Calculated properties

| formula | space group | case | theory | remark | result | measured |
|---|---|---|---|---|---|---|
| Fe₈Co₃ZnO₁₆ | P1 | - | HSE06, on the structure from r²SCAN+U, of the electrons alone, at long wavelengths | - | n 2.299; n_max − n_min 0.026 | - |
| BeTe | F-43m | - | DFT-r2SCAN | - | n 2.623 | refractive index = 2.65 (at 589 nm) |
| alpha-SnS | Pnma | on the r2SCAN+rVV10 structure | r²SCAN with spin-orbit coupling | by independent particles and with the shift to HSE06's gap, at long wavelengths | n 3.50; n_max − n_min 0.206 | SnS (Pnma): refractive index = 3.6 (single crystal, doped, infrared reflectivity) |